{"compound": "Al₈Mn₄Th", "space_group": "I4/mmm, No. 139", "method": "DFT-r2SCAN", "dNN(Mn–Mn) [Å]": 2.56, "distance between the nearest manganese and aluminum atoms [Å]": 2.60, "distance between the nearest thorium and aluminum atoms [Å]": 3.12}
{"compound": "Ag₁₃Pt₁₂Ir", "space_group": "R3̄, No. 148", "method": "DFT-r2SCAN", "formation enthalpy [eV per atom]": -0.04}
{"compound": "Li2EuSiO4", "space_group": "P3121", "method": "DFT-r2SCAN", "distance between the nearest silicon and oxygen atoms [Å]": 1.64, "distance between the nearest lithium and oxygen atoms [Å]": 1.93, "distance between the nearest europium and oxygen atoms [Å]": 2.55}
{"compound": "RuPtSr₂O₆", "space_group": "C2/m, No. 12", "method": "DFT-r2SCAN", "current spin polarisation P [%]": 100}
{"compound": "PdZn₂O₄(103) surface", "space_group": "P4₁22, No. 91", "method": "DFT-r2SCAN", "remark": "may be polar", "surface energy [J m-2]": 1.58}
{"compound": "rock salt TiN", "method": "DFT-PBEsol", "dimensionless electron–phonon coupling λel-ph": 0.671, "electron MFP at 300 K [nm]": 4.365}
{"compound": "RuNi₂YB", "space_group": "P4/mmm, No. 123", "method": "DFT-r2SCAN", "real permittivity ε′ at 633 nm": 5.5, "imaginary relative permittivity (2nk) at 633 nm": 30}
{"compound": "SrNi₃C₄O₁₂", "space_group": "R32, No. 155", "method": "r2SCAN+U", "effective density of states in the valence band at 300 K [cm⁻³]": 8.1e+19, "ΔE to next VB (same spin) [eV]": 0.11, "energy spacing ΔE between the α- and β-spin valence-band tops [eV]": 0.21}
{"compound": "Ni₅CoPtMn", "space_group": "P4/mmm, No. 123", "method": "DFT-r2SCAN", "net magnetic moment μ [μB per atom]": 1.22}
{"compound": "SmSF", "space_group": "P4/nmm, No. 129", "method": "DFT-r2SCAN", "remark": "without LO-TO splitting", "highest phonon wavenumber at q = 0 (without LO–TO splitting) [cm⁻¹]": 360}
{"compound": "AuMgSc₂", "space_group": "P4/mmm, No. 123", "method": "DFT-r2SCAN", "450 nm reflectance [%]": 43, "550 nm reflectance [%]": 53, "633 nm reflectance [%]": 53, "650 nm reflectance [%]": 54}
{"compound": "Ba2RhZnN", "space_group": "P4/mmm", "method": "r2SCAN+rVV10", "average QTAIM atomic volume of Ba [Å^3]": 27.0, "average QTAIM atomic volume of Rh [Å^3]": 26.3, "average QTAIM atomic volume of Zn [Å^3]": 30.9, "average QTAIM atomic volume of N [Å^3]": 12.9}
{"compound": "rhombohedral Bi₂GeTe₄(0001)/orthorhombic BiF₃(100)", "method": "r2SCAN+rVV10 with HSE06 band edges", "valence band offset (film relative to the substrate) [eV]": 3.04}
{"compound": "AlAgP₂S₆", "space_group": "C2, No. 5", "method": "r2SCAN+rVV10 and r2SCAN", "remark": "signs depend on the cell's orientation", "piezoelectric charge coefficient d14 [pC/N]": -0.7, "piezoelectric charge coefficient d16 [pC/N]": 1.1, "piezoelectric charge coefficient d21 [pC/N]": 0.4, "piezoelectric charge coefficient d22 [pC/N]": -0.5, "piezoelectric charge coefficient d23 [pC/N]": 0.1, "piezoelectric charge coefficient d25 [pC/N]": 0.3}
{"compound": "α-quartz SiO2", "space_group": "P3221", "system": "Mg on Si's site next to interstitial H", "method": "DFT-HSE06", "E_bind for (Mg_Si–Hᵢ) (q = 0) formed from Mg_Si (q = -1) + Hᵢ (q = +1) (positive = bound) [eV]": 2.41, "E_bind for (Mg_Si–Hᵢ) (q = -1) formed from Mg_Si (q = -2) + Hᵢ (q = +1) (positive = bound) [eV]": 3.50}
{"compound": "Al₀.₈Mg₀.₂O₁.₄/GaN interface", "method": "r2SCAN with hybrid band edges", "remark": "a learned potential made the glass", "valence band offset (semiconductor relative to the insulator) [eV]": 1.39}
{"compound": "Sn₆Ag₆Y", "space_group": "Immm, No. 71", "method": "DFT-r2SCAN", "distance between the nearest silver and tin atoms [Å]": 2.89, "dNN(Sn–Sn) [Å]": 2.93, "distance between the nearest yttrium and tin atoms [Å]": 3.28}
{"compound": "Pb₃SnSTeSe₂", "space_group": "Pmm2, No. 25", "method": "DFT-PBEsol", "arithmetic mean of the Voigt and Reuss shear moduli [GPa]": 22.78, "isotropic Young's modulus in the Voigt–Reuss–Hill (VRH) scheme [GPa]": 58.76, "highest Γ-point phonon frequency of the simulation cell [cm⁻¹]": 179.2, "mixing enthalpy with respect to Pmm2 SnPb₃STe₃ and Pmm2 SnPb₃SSe₃ [meV per atom]": 11.85, "Poisson's ratio (Voigt–Reuss–Hill average)": 0.290, "longitudinal sound velocity vl (polycrystalline) [km/s]": 3.176}
{"compound": "Sc8PdZn2", "space_group": "C2/m", "method": "DFT-r2SCAN", "ρλ product along the least favorable axis [×10⁻¹⁶ Ω m²]": 33.7, "current spin polarisation P [%]": -4}
{"compound": "InMn₃I₈", "space_group": "R3̄m, No. 166", "method": "r2SCAN+U+rVV10", "saturation magnetic polarisation Js [T]": 0.40, "electron spin polarisation at εF [%]": -28}
{"compound": "Ni₁₄TaTi", "space_group": "P4/mmm, No. 123", "method": "DFT-r2SCAN", "density of electronic states at εF [per eV per atom]": 0.74}
{"compound": "Ag2P2O7", "space_group": "C2/m", "method": "DFT-HSE06", "calculated minimum direct energy gap [eV]": 2.11}
{"compound": "Zn₆PdSr₂", "space_group": "P3̄m1, No. 164", "method": "DFT-r2SCAN", "remark": "metallic, and in good metals electrons carry most of the heat", "bulk/shear modulus ratio": 2.68, "speed of longitudinal sound waves [km/s]": 3.58, "transverse sound velocity [km/s]": 1.79, "Debye velocity [km/s]": 2.00, "Debye temperature [K]": 221, "minimum lattice thermal conductivity κ_min [W/m-K]": 0.54}
{"compound": "GaVCo₂", "space_group": "Fm3̄m, No. 225", "method": "RPBE", "formation enthalpy [eV per atom]": -0.28, "expt.": "formation enthalpy -113 kJ/mol (at 298 K, by direct synthesis calorimetry)"}
{"compound": "cubic Si(100)/tetragonal Ba₃TiS₅(001) interface", "method": "r2SCAN+rVV10", "work per unit area to separate the interface into two free surfaces [J m-2]": 1.15, "shortest interatomic distance across the interface [Å]": 2.25, "interfacial dipole energy [eV]": 0.114}
{"compound": "ZrHfO₄", "space_group": "P2₁/c, No. 14", "system": "CB electrons", "method": "HSE06 with spin–orbit coupling", "peak thermoelectric power factor per relaxation time at 300 K [×10¹⁰ W/(m K² s)]": 27, "peak thermoelectric power factor per relaxation time at 600 K [×10¹⁰ W/(m K² s)]": 76, "peak thermoelectric power factor per relaxation time at 900 K [×10¹⁰ W/(m K² s)]": 110}
{"compound": "Cd₃HgS₄", "space_group": "Pmn2₁, No. 31", "method": "r2SCAN+rVV10 shifted to the HSE06 gap", "n(0)": 2.40, "ε_inf": 5.75, "index of refraction at 589 nm": 2.63, "Δn (long-wavelength limit)": 0.008, "refractive-index anisotropy at 589 nm": 0.039, "photon energy hν at the 1 per micron onset of direct absorption [eV]": 1.79}
{"compound": "Ti3O3N2", "space_group": "Cm", "system": "N on O's site, site 2a at 0.11 0 0.18, in equilibrium with the phases into which the crystal would decompose", "method": "r2SCAN with HSE06 band edges", "ΔEf(q = +3) with the Fermi energy at the VBM [eV]": -1.99, "ΔEf(q = +2) with the Fermi energy at the VBM [eV]": -0.70, "ΔEf(q = -1) with the Fermi energy at the VBM [eV]": 2.08}
{"compound": "Sr₂AsI(112̄0) surface", "space_group": "R3̄m, No. 166", "system": "slab thickness = 9.1 Å", "method": "HISS", "calculated VBM–CBM gap [eV]": 1.82}
{"compound": "CdCu3S3Se", "space_group": "Pmm2", "method": "DFT-r2SCAN", "formation enthalpy [eV per atom]": -0.35}
{"compound": "Ca₂TeSe", "space_group": "P6̄m2, No. 187", "method": "r2SCAN+rVV10", "formation enthalpy [eV per atom]": -2.05}
{"compound": "TiNbCu4Al2", "space_group": "P4/mmm", "system": "+2% biaxial strain in the (001) plane", "method": "DFT-r2SCAN", "remark": "doubtful", "net magnetic moment μ [μB per atom]": 0.14}